DFT (r2SCAN) run on hexagonal ordered Hf0.5Zr0.5 (space group P-6m2) finished: mean density of states in a window of roughly ±0.2 eV centred on EF = 0.756 states/eV per atom, mean carrier speed at the Fermi energy = 3.720 10⁵ m/s
DFT (PBE) run on Au, at 1.5 GPa finished: mean density of states in a window of roughly ±0.2 eV centred on EF = 0.293 states/eV per atom, mean carrier speed at the Fermi energy = 13.15 10⁵ m/s
DFT (PBEsol) run on tetragonal Hf2Au (space group I4/mmm) finished: mean density of states in a window of roughly ±0.2 eV centred on EF = 0.368 states/eV per atom, mean carrier speed at the Fermi energy = 4.957 10⁵ m/s, G_Hill = 61.64 GPa, polycrystalline Young's modulus (Hill) = 162.3 GPa, C11 = 228.1 GPa, C12 = 92.20 GPa
AM05 run on Pd finished: mean density of states in a window of roughly ±0.2 eV centred on EF = 2.144 states/eV per atom, mean carrier speed at the Fermi energy = 2.960 10⁵ m/s, intraband plasma frequency ωp (isotropic average) = 7.447 eV, direction-averaged resistivity scaling figure of merit (ρ0λ) = 4.086 10⁻¹⁶ Ω m² [experiment: plasma energy 6.5 eV (crystalline, Drude range up to 0.16 eV, damping 0.16 eV, optical)]
DFT (PBE) run on trigonal HgSbS2 (space group P3m1), with the lattice vectors of HgSbSe2 (remark: doubtful) finished: mean density of states in a window of roughly ±0.2 eV centred on EF = 0.748 states/eV per atom, mean carrier speed at the Fermi energy = 1.930 10⁵ m/s
MS2 run on hexagonal Hf3P2S3 (space group P-62m) finished: mean density of states in a window of roughly ±0.2 eV centred on EF = 0.126 states/eV per atom
PBE+D3(BJ) run on beta-LiAl, uniaxially strained by -2% along [110] finished: mean density of states in a window of roughly ±0.2 eV centred on EF = 0.169 states/eV per atom, mean carrier speed at the Fermi energy = 5.482 10⁵ m/s, E_strained − E_unstrained = 1.756 meV atom⁻¹, uniaxial normal stress (compression negative) = -2.108 GPa
DFT (r2SCAN) run on orthorhombic BAl3Sb4 (space group Pmm2) finished: mean density of states in a window of roughly ±0.2 eV centred on EF = 0.296 states/eV per atom
LAK run on tetragonal Ba2ZrTaO6 (space group P4/mmm) finished: mean density of states in a window of roughly ±0.2 eV centred on EF = 0.204 states/eV per atom
DFT (PBEsol) run on L12 ScAl3, at 20 GPa finished: mean density of states in a window of roughly ±0.2 eV centred on EF = 0.260 states/eV per atom, mean carrier speed at the Fermi energy = 8.586 10⁵ m/s, G_Hill = 116.4 GPa, polycrystalline Young's modulus (Hill) = 283.0 GPa, C11 = 299.1 GPa, C12 = 98.95 GPa [experiment: ScAl3 (L1_2, Pm-3m) at ambient pressure: Young's modulus 166 GPa (298 K); ScAl3 (Pm-3m) at ambient pressure: shear modulus 68.4 GPa (polycrystal, ultrasonic pulse echo)]
DFT (PBEsol) run on tetragonal In2Ni (space group I4/mcm) (remark: doubtful) finished: mean density of states in a window of roughly ±0.2 eV centred on EF = 0.442 states/eV per atom
DFT (PBEsol) run on rhombohedral InGaNAs (space group R3m), uniaxially strained by +3% along [11-20] finished: mean density of states in a window of roughly ±0.2 eV centred on EF = 0.291 states/eV per atom, E_strained − E_unstrained = 2.360 meV atom⁻¹, uniaxial normal stress (compression negative) = 1.218 GPa
DFT (PBE) run on cubic RbHgBr3 (space group Pm-3m) finished: mean density of states in a window of roughly ±0.2 eV centred on EF = 0.128 states/eV per atom, G_Hill = 8.04 GPa, polycrystalline Young's modulus (Hill) = 21.66 GPa, C11 = 38.90 GPa, C12 = 15.87 GPa, C44 = 6.30 GPa
LAK run on rhombohedral TaHfC2 (space group R-3m), with the lattice vectors of TaNbC2 finished: mean density of states in a window of roughly ±0.2 eV centred on EF = 0.234 states/eV per atom, mean carrier speed at the Fermi energy = 8.696 10⁵ m/s
DFT (PBE) run on Pt, at 6 GPa finished: mean density of states in a window of roughly ±0.2 eV centred on EF = 1.833 states/eV per atom, mean carrier speed at the Fermi energy = 4.224 10⁵ m/s, intraband plasma frequency ωp (isotropic average) = 8.729 eV, direction-averaged resistivity scaling figure of merit (ρ0λ) = 3.516 10⁻¹⁶ Ω m² [experiment: Pt (Fm-3m) at ambient pressure: plasma energy 5.15 eV (Drude fit by eye to infrared optical constants)]
DFT (PBE) run on Ca2FeTaO6 (space group P4/mmm) finished: mean density of states in a window of roughly ±0.2 eV centred on EF = 0.289 states/eV per atom, spin polarization ratio near the Fermi energy = -54.00 %, maximum spin magnetic moment on a single atom = 2.385 μ_B
DFT (r2SCAN) run on hcp Y, (11-20)-plane biaxial strain: +0.75% finished: mean density of states in a window of roughly ±0.2 eV centred on EF = 1.895 states/eV per atom, mean carrier speed at the Fermi energy = 2.754 10⁵ m/s, E_strained − E_unstrained = 0.966 meV atom⁻¹, mean biaxial stress (tension positive) = 0.606 GPa
WC run on hcp Zn finished: mean density of states in a window of roughly ±0.2 eV centred on EF = 0.199 states/eV per atom, mean carrier speed at the Fermi energy = 13.42 10⁵ m/s
DFT (PBEsol) run on fluorite-type PtGa2 (space group Fm-3m) finished: mean density of states in a window of roughly ±0.2 eV centred on EF = 0.378 states/eV per atom, mean carrier speed at the Fermi energy = 10.62 10⁵ m/s, intraband plasma frequency ωp (isotropic average) = 8.259 eV, direction-averaged resistivity scaling figure of merit (ρ0λ) = 8.075 10⁻¹⁶ Ω m²
DFT (PBE) run on Zr2InN MAX phase finished: mean density of states in a window of roughly ±0.2 eV centred on EF = 0.417 states/eV per atom
DFT (PBEsol) run on ZrVMo2 (space group P2/m) finished: mean density of states in a window of roughly ±0.2 eV centred on EF = 1.125 states/eV per atom, mean carrier speed at the Fermi energy = 3.926 10⁵ m/s
DFT (r2SCAN) run on antiperovskite Sc3InC (space group Pm-3m) (remark: doubtful) finished: mean density of states in a window of roughly ±0.2 eV centred on EF = 0.104 states/eV per atom
revPBE run on tetragonal LaI2 (space group I4/mmm), 2D form, 1L finished: mean density of states in a window of roughly ±0.2 eV centred on EF = 0.310 states/eV per atom
DFT (r2SCAN) run on rhombohedral PtHg2GaPb2 (11-20) (space group R-3m), 7.1 Å thick layer (remark: doubtful) finished: mean density of states in a window of roughly ±0.2 eV centred on EF = 0.356 states/eV per atom